Compound	Space group	System	experiment	Method	Remark	Result
TaWGe4	P4/mmm	on the lattice of TaWSi4	-	PBEsol	-	resistivity from phonons at 300 K (in the basal plane) 9.514 μΩ cm; resistivity from phonons at 300 K (along c) 26.53 μΩ cm; electron-phonon coupling constant λ 0.170; electrons' mean free path at 300 K 16.61 nm
Cl4 Nb1 O2 W1	P-1	-	-	r²SCAN+rVV10, from the Fermi surface	-	mean plasma frequency 2.78 eV
As1 F6 In1	R-3	gap: G0W0	-	the Bethe-Salpeter equation (on r²SCAN's bands, from G0W0's gap)	-	theoretical photon energy of the first bright exciton (counted from G0W0's gap) 6.17 eV
BiSbS3	-	sheet, two layers, parallel, S over S	-	PBE+D3(BJ)	-	binding energy of the two layers 0.203 J/m²
Ge1 Hf2	I4/mcm	(001) plane strained biaxially by +2.4%	-	PBEsol	doubtful: the k-mesh, or the interpolation on it, may be too coarse	density of states within about 0.2 eV of the Fermi level 0.345 states/eV per atom
Cs6 Eu1 Te4	P-43m	-	-	PBE	-	magnetic moment 0.64 μB/atom
Ga1 In1 Se1 Te1	Ima2	-	-	PET-OMAD-S (machine-learned potential)	doubtful: the cell and its end members may not have kept one structure	energy of mixing from InGaSe2 and InGaTe2 in the I4/mcm structure 12.01 meV/atom
rock-salt LiI	-	(001) plane strained biaxially by -1.5%	unstrained LiI (Fm-3m): band gap 6.4 eV	GW (G0W0 from PBE)	-	theoretical smallest direct gap 6.136 eV
Cl7 Co2 Fe1	P1	-	-	r²SCAN+U	-	volume 23.2 Å³/atom
Mg1 Zn12	I4/mmm	-	-	r2SCAN	-	highest zone-centre line's slope with pressure 6.19 cm⁻¹ per GPa; highest zone-centre line's Grüneisen parameter 1.96; highest Raman-active line's slope with pressure 5.19 cm⁻¹ per GPa; least Grüneisen parameter of a zone-centre line above 50 cm⁻¹ 1.43; bulk modulus under hydrostatic pressure 84 GPa; highest vibration at Γ, without the longitudinal shift 264 cm⁻¹
F1 N1 Si1	Pca2<sub>1</sub>	-	-	r²SCAN+D4	-	density 2.96 g/cm³; energy above competing phases -19 meV/atom
brannerite-type ThTi<sub>2</sub>O<sub>6</sub>	-	start: r²SCAN	-	G0W0 from r²SCAN	-	least direct gap by G0W0 from r2SCAN 5.23 eV; excess of the least direct gap over the band gap by G0W0 from r2SCAN 0.29 eV